Calculated properties

Crystal  Space group  System  Functional  Calculated smallest direct gap [eV]  experiment
alpha-GaN  -  -  AM05  1.916  band gap = 3.44 eV (direct)
InGaAlP3  P3m1  +1.6% uniaxial strain along [0001]  HSE06@PBE  1.903  -
Al$_{4}$SrO$_{7}$  C2/c, No. 15  under uniaxial strain of -2.4% in the [100] direction  PBEsol  3.803  Al4SrO7 (C2/c): optical gap = 5.11 eV (powder, doped with 15% Dy3+, combustion synthesis, UV absorption)
SnCdCu$_{2}$O$_{4}$  C2/m, No. 12  -  HSE03  1.601  -
B1 BeO  -  -  HSE06@PBE  10.80  BeO (P63mc): band gap = 10.6 eV
ZnMgO$_{2}$  P$\bar{6}$m2, No. 187  -1% equibiaxial strain in (0001)  PBEsol  1.963  ZnMgO2 (alloy, P63mc): band gap = 4.5 eV (film)
Zn$_{2}$SSe  P3m1, No. 156  -1% equibiaxial strain in (0001)  HSE06@PBE  2.643  -
Si$_{2}$GeO$_{6}$  C222, No. 21  -1.6% equibiaxial strain in (001)  SCAN  5.245  -
InBN$_{2}$  P$\bar{4}$m2, No. 115  ε$_{biax}$ = -3% in the (001) plane, all other strains zero  HSE06@PBE  2.101  -
SiC  P3m1  -2% uniaxial strain along [1-100]  LDA  2.037  unstrained SiC (cubic, F-43m): smallest direct gap = 6.0 eV (300 K)
(010)-oriented ZrSiC$_{2}$ surface  Pmc2$_{1}$, No. 26  slab thickness = 6.2 Å  PBEsol  0.407  -
Cd$_{4}$SeTe$_{3}$  P$\bar{4}$m2, No. 115  keeping the Hg$_{4}$SeTe$_{3}$ lattice  mBJ  1.684  -
rock-salt LiCl  Fm-3m  (001) surface, 12.8 Å film  PBEsol  5.942  bulk LiCl (Fm-3m): band gap = 9.33 eV
B1 MgSe  -  -  HSE06@PBE  3.604  MgSe (zinc blende, F-43m): band gap = 4.05 eV (300 K)
rock salt SrSe  -  under uniaxial strain of +0.75% in the [001] direction  WC  2.629  unstrained SrSe (NaCl type, Fm-3m): smallest direct gap = 4.47 eV (single crystal, 2 K, direct gap at X point)
Cd$_{5}$PbS$_{2}$Se$_{4}$  Cm, No. 8  -  HSE06@PBE  2.180  -
beta-cristobalite SiO$_{2}$  I$\bar{4}$2d, No. 122  -  PBEsol  5.776  SiO2 (P42/mnm): optical gap = 8.75 eV (single crystal, 290 K, optical absorption threshold)
AgGaO2  I-42d  -  r²SCAN+rVV10  0.371  AgGaO2 (β, Pna21): band gap = 2.1 eV
B$_{2}$PSb  R3m, No. 160  -  r²SCAN+D4  1.736  -
Si$_{2}$P$_{2}$O  Cmc2$_{1}$, No. 36  -  revPBE  1.606  -
ScLi$_{2}$LaO$_{4}$  C2/m, No. 12  external pressure of 10 GPa  PBEsol  3.513  -
cubic Na$_{3}$SbSe$_{4}$  I$\bar{4}$3m, No. 217  ε$_{biax}$ = +1.5% in the (001) plane, all other strains zero  r2SCAN  1.450  -
(100)-oriented GeSi$_{5}$ surface  Imm2, No. 44  7.7 Å slab, dangling bonds saturated with H  PBE  1.187  -
CaCN$_{2}$  R$\bar{3}$m, No. 166  external pressure of 4 GPa  HSE06@PBE  5.744  -